{"formula": "orthorhombic MgSiN₂(110) surface", "xc": "r2SCAN meta-GGA", "surface energy σ [J m-2]": 2.15}
{"formula": "Au₂AgIn", "sg": "I4/mmm, No. 139", "xc": "PET-OMat-S (machine-learned potential)", "lowest zone-center optical phonon frequency (negative if imaginary) [cm^-1]": 51.93}
{"formula": "Pb₂AlTaO₆", "sg": "P4/mmm, No. 123", "xc": "HSE06 hybrid DFT", "ΔHf [eV/atom]": -2.27}
{"formula": "LaBiPbSnO₆", "sg": "R3, No. 146", "xc": "OFR2", "calculated band gap [eV]": 2.03}
{"formula": "Zn4TaPN6", "sg": "Cm", "case": "on the lattice of Zn4AsPN6", "xc": "HSE06 hybrid DFT", "lowest zone-center optical phonon frequency (negative if imaginary) [cm^-1]": 113.8}
{"formula": "alpha-PbO", "sg": "P4/nmm", "xc": "HSE06 hybrid DFT", "calculated minimum direct band gap [eV]": 3.23, "calculated E_gap with SO coupling [eV]": 1.84, "expt.": "smallest direct gap = 2.84 eV (300 K, optical absorption), band gap = 1.92 eV (α-PbO litharge, tetragonal)"}
{"formula": "Ca2PtAuP2", "sg": "P-6m2", "case": "+3% biaxial strain in the (001) plane", "xc": "HSE06 hybrid DFT", "density of states within about 0.2 eV of the Fermi energy [states/eV per atom]": 0.155, "strain energy per atom [meV/atom]": 14.94, "average in-plane stress (σxx + σyy)/2 (tensile > 0) [GPa]": 3.948}
{"formula": "Ba₂YAuO₆", "sg": "Fm-3m, No. 225", "xc": "DFT (PBEsol)", "remark": "doubtful", "reciprocal of the direction-averaged inverse hole effective mass [m0]": 2.552}
{"formula": "Ag₂HgSiS₄", "sg": "Pmn2₁, No. 31", "xc": "r2SCAN meta-GGA", "Ag root mean square displacement (1D RMSD) at 298 K [angstrom]": 0.190, "Hg root mean square displacement (1D RMSD) at 298 K [angstrom]": 0.184, "Si root mean square displacement (1D RMSD) at 298 K [angstrom]": 0.108, "S root mean square displacement (1D RMSD) at 298 K [angstrom]": 0.133}
{"formula": "wurtzite ZnSe", "case": "(10-10) plane strained biaxially by -1.5%", "xc": "DFT (PBEsol)", "calculated band gap [eV]": 1.31, "expt.": "unstrained ZnSe (wurtzite, P63mc): band gap = 2.8 eV (0 K, direct)"}
{"formula": "AgHg₂GaS₄", "sg": "I-42m, No. 121", "case": "N incorporated on the S sublattice (N_{S}), at the allowed chemical potentials that minimize its formation energy", "xc": "r2SCAN with HSE06 band edges", "ΔEf(q = +3) with the Fermi energy at the VBM [eV]": 3.19, "ΔEf(q = +2) with the Fermi energy at the VBM [eV]": 3.26, "ΔEf(q = 0) with the Fermi energy at the VBM [eV]": 3.78, "ΔEf(q = -1) with the Fermi energy at the VBM [eV]": 4.28}
{"formula": "EuOI", "sg": "P4/nmm, No. 129", "case": "dilute Al dopant", "xc": "r2SCAN+rVV10", "remark": "it replaces Eu; with a chemical potential of -5.3 eV for the replaced atom", "enthalpy of solution from the pure element [eV]": -3.89}